We ran PET-OMat-S+D3(BJ) (machine-learned potential) on monoclinic C4O2S4 (#14) and found that its atomic volume is 17.7 Å3/atom. Experimentally, it has a volume of 17.27 Å³/atom (293 K, diffraction). When SbTe5 (P2/m) is calculated with PET-OMAD-S (machine-learned potential), the atomic volume is 31.2 Å3/atom. When monoclinic Cs2PbS2 (#14) is calculated with r²SCAN+rVV10, the atomic volume is 37.6 Å3/atom. When tetragonal SrLaCuO4 (#107) is calculated with r2SCAN, the atomic volume is 13.1 Å3/atom. When tetragonal KMnSe2 (#119) is calculated with LDA, the atomic volume is 24.3 Å3/atom. We ran SevenNet-l3i5 (machine-learned potential) on SbNiF6 (R-3) (at 1.5 GPa) and found that its atomic volume is 13.9 Å3/atom. When orthorhombic CaMg5Zn2 (#71) is calculated with r2SCAN, the atomic volume is 22.2 Å3/atom. When tetragonal V5Ni4Pd (#123) is calculated with r2SCAN, the atomic volume is 12.2 Å3/atom. When orthorhombic Mg14ZrCu (#38) is calculated with r2SCAN, the atomic volume is 21.5 Å3/atom. When orthorhombic CsZnCmS3 (#63) is calculated with r²SCAN+rVV10, the atomic volume is 27.6 Å3/atom. We ran r2SCAN on rhombohedral Au7Tl2 (#166) and found that its atomic volume is 21.2 Å3/atom. When tetragonal Mg2ScSn (#123) (under 2 GPa pressure) is calculated with BEEF-vdW, the atomic volume is 21.3 Å3/atom. When hexagonal ZrTi5Al3 (#193) is calculated with r2SCAN, the atomic volume is 17.2 Å3/atom. When trigonal Mo4W5 (#164) is calculated with PBEsol, the atomic volume is 15.5 Å3/atom. When La2MoO6 (C2/c) is calculated with r2SCAN, the atomic volume is 14.8 Å3/atom. Measurements on La2MoO6 (I-42m) find a volume of 14.85 Å³/atom (diffraction). When BaNbNO2 (P4mm) is calculated with SevenNet-0 (machine-learned potential), the atomic volume is 15.0 Å3/atom.